DFT results

demicheleite-(Br) (BiSBr) (space group Pnma) by r²SCAN+D4 -> calculated band gap 2.31 eV [experiment: band gap = 1.95 eV (experimental value quoted from Springer Materials)]
SnCdS$_2$ (space group R$\bar{3}$m, No. 166) by HSE06 -> calculated minimum direct band gap 1.208 eV
Ca$_3$Zn$_4$Sn$_2$ (space group C2/m, No. 12) by r2SCAN -> average volume per atom 23.2 Å³ per atom
Ca$_2$MgPt$_3$Zn$_4$ (space group P$\bar{4}$m2, No. 115) by r2SCAN -> real part ε$_1$ of the complex permittivity for 633 nm light -9.8, imaginary relative permittivity (2nk) at 633 nm 17
Sr$_4$LaTe$_5$ (space group I4/mmm, No. 139) by r²SCAN+rVV10 -> electronic density of states at the Fermi level N(E$_F$) 0.21 per eV per atom
Al$_2$ScGaN$_4$ (space group R3m, No. 160) by HSE06 -> calculated band gap 2.55 eV
Mg$_3$ZrRh$_4$ (space group P4/mmm, No. 123) by r2SCAN -> electronic density of states at the Fermi level N(E$_F$) 0.36 per eV per atom
MnCoGa$_2$ (space group Pnma, No. 62) by r2SCAN -> max. atomic moment 3.96 μ_B, μ_0M_s 0.00 T, magnitude of the spin polarization at the Fermi level 0.00 %, E(lowest non-FM order) − E(FM) -9 meV per magnetic atom [experiment: MnCoGa2 (Fm-3m): saturation moment per atom = 0.335 μB (5 K, magnetometry)]
SrNi$_6$Ge$_4$ (space group P$\bar{6}$m2, No. 187) by r2SCAN -> real part ε$_1$ of the complex permittivity for 633 nm light -3.2, imaginary relative permittivity (2nk) at 633 nm 19
Li$_3$HoSb$_2$ (space group P$\bar{3}$m1, No. 164), H in an interstitial position by HSE06 (remark: 4f levels left out) -> acceptor ionization energy (-/0) 0.00 eV, transition level ε(-/0) measured down from the CBM 0.14 eV
ZrCuSiAs (space group P4/nmm, No. 129), holes by r²SCAN + spin-orbit coupling (remark: The undoped crystal's own electrons and holes change the coefficient by 10 μV/K or more up to 10²¹ per cm³ at 300 K, up to 10²¹ at 600 K and up to 10²¹ at 900 K, and the second set's often at heavier doping and lower temperature too. Those values, of which some even have their sign reversed, hang on the overlap, and on giving electrons and holes the same relaxation time. r2SCAN can close a real gap. HSE06 gives these bands no gap) -> thermoelectric power (TEP) at 600 K with doping of 1e+18 per cubic centimetre -14 uV/K, thermoelectric power (TEP) at 600 K with doping of 1e+20 per cubic centimetre -15 uV/K, thermoelectric power (TEP) at 600 K with doping of 1e+21 per cubic centimetre -18 uV/K
crystalline Pd3V on amorphous ZrO2 by r²SCAN with HSE06 band edges (remark: a learned potential made the glass; doubtful) -> φ$_{Bp}$ 3.494 eV
PbGe4O9 (space group C2) by HSE06 -> calculated minimum direct band gap 5.432 eV
ScTiAl$_6$ (space group P4/mmm, No. 123) by r2SCAN -> absorption cross section per unit volume of a small sphere in water from 400 to 700 nm 12 μm²/μm³, absorption cross section per unit volume of a small sphere in water from 700 to 1350 nm 6.8 μm²/μm³
a-CoFeSiP (atomic ratio Co:Fe:Si:P = 35:30:12:23) by r2SCAN (remark: a learned potential made the glass) -> mass per unit volume 7.00 g/cm3
BaMn$_2$Bi$_2$ (space group P$\bar{3}$m1, No. 164) by PBEsol (remark: not the ground state) -> DOS near E$_F$ (about ±0.2 eV) 1.072 states/eV per atom, spin polarization near the Fermi level -50.68 %, highest spin moment of any atom 4.196 μ_B [experiment: BaMn2Bi2 (I4/mmm): ordered moment = 3.83 μB (for Mn, at 4 K, by neutron diffraction, on a single crystal)]
Sc$_2$ZrIn$_3$ (space group P4/mmm, No. 123) by r2SCAN -> calculated band gap 0.00 eV
C$_2$H$_5$N$_3$O$_4$S$_2$ (space group P2$_1$2$_1$2$_1$, No. 19) by r²SCAN+rVV10 -> number of electrons in occupied 2p states per N atom 3.6, barycentre of the filled part of the N 2p band referenced to the valence band edge E$_v$ -5.36 eV, number of electrons in occupied 3p states per S atom 2.5, barycentre of the filled part of the S 3p band referenced to the valence band edge E$_v$ -4.32 eV
In$_4$AlP$_4$Sb (space group Imm2, No. 44) by r2SCAN -> electron effective mass m* 0.09 m_0
Sc2PdGa3 (space group Fmmm) by r2SCAN -> partial DOS of Sc 3d states at E$_F$ per eV and Sc atom 0.99, partial DOS of Pd 4d states at E$_F$ per eV and Pd atom 0.27, partial DOS of Ga 4s states at E$_F$ per eV and Ga atom 0.017, partial DOS of Ga 4p states at E$_F$ per eV and Ga atom 0.30
Sr$_2$CaIrSe$_6$ (space group P2$_1$/c, No. 14) by MACE-MPA-0 (machine-learned potential) -> bulk modulus K 34 GPa
AgAlTeSe (space group Cc, No. 9) by r²SCAN and r²SCAN+rVV10 (remark: signs depend on the cell's orientation) -> electrooptic constant r$_{31}$ 0.92 pm/V, electrooptic constant r$_{62}$ 0.40 pm/V, electrooptic constant r$_{21}$ 0.25 pm/V, electrooptic constant r$_{33}$ -0.14 pm/V
Al$_3$B$_2$P$_5$ (space group R3m, No. 160) by PBEsol -> lowest q = 0 optical phonon frequency ν$_{opt}$ (minus sign if imaginary) 70.61 1/cm
BaCsO4V (space group Pnma) by r2SCAN -> calculated direct band gap 4.42 eV
NaCeCuTe3 (space group Cmcm) by r²SCAN+rVV10 -> barycentre of the filled part of the Te 5s band referenced to the valence band edge E$_v$ -10.46 eV, number of electrons in occupied 5p states per Te atom 4.6, barycentre of the filled part of the Te 5p band referenced to the valence band edge E$_v$ -2.01 eV
EuBN2 (space group R-3c) by r2SCAN -> number of electrons in occupied 2p states per N atom 4.0, nitrogen 2p band centre (filled states only, Fermi level at zero) -2.91 eV
Li3La2AlSn4 (space group P-4m2) by r2SCAN -> Fermi-level DOS including spin-orbit effects 0.09 per eV per atom
Zr$_3$SeS$_5$ (space group R3, No. 146), (0001) biaxial strain, ε = -1% by HSE06+D3 -> a 6.306 Å, length of lattice vector c 18.29 Å, theoretical density 4.058 g/cm3, avg. NN distance r$_{NN}$ 2.560 Å, shortest S–X distance (X in the first shell) 2.545 Å, distance from S to its farthest first-shell neighbor 2.549 Å
P4/nmm BiOCl(001) on F-43m InP(100) by r²SCAN+rVV10 -> ideal work of separation 0.227 J/m², closest atomic contact across the interface 3.24 Å, potential step due to the interface dipole -0.308 eV
Ti2InN (space group P63/mmc) by HSE06 -> calculated band gap 0.00 eV [experiment: band gap = 0 eV (Cr2AlC type, a metal, no gap)]
C$_4$H$_6$HgN$_8$S$_2$ (space group P2$_1$/c, No. 14) by r²SCAN+rVV10 shifted to the HSE06 gap -> n$_∞$ 1.92, electronic part of the relative permittivity (ε$_{el}$) 3.70, 589 nm refractive index 1.98, Δn (long-wavelength limit) 0.248, birefringence (λ = 589 nm) 0.283, ν$_d$ 21
ScIn$_3$S$_6$ (space group P2$_1$/m, No. 11), calculated at 300 K by r2SCAN -> median phonon MFP for thermal transport 10 nm, median group velocity of heat-carrying phonons 2.2 km s⁻¹, median lifetime of the phonons responsible for heat conduction 4.2 ps